DFT results

With DFT-r2SCAN, we obtain for beta-As2Te3 (R-3m) a magnetic moment per atom of 0.00 μ_B/atom.

With r2SCAN+rVV10, we obtain for hexagonal ThBa2P2S (P63/mmc) a theoretical density of 5.43 g/cm3 and an atomization energy per atom of 5.33 eV per atom.

Calculations on tetragonal MoRuN (I-4m2) with DFT-PBE yield an electronic DOS in a window of about ±0.2 eV centered on the Fermi energy of 0.791 states/eV per atom.

Experimentally, AgCl (Fm-3m) has a volume of 21.33 Å³/atom (diffraction). Calculations on rock-salt AgCl (Fm-3m) with DFT (LDA) yield a volume of 19.2 Å3/atom.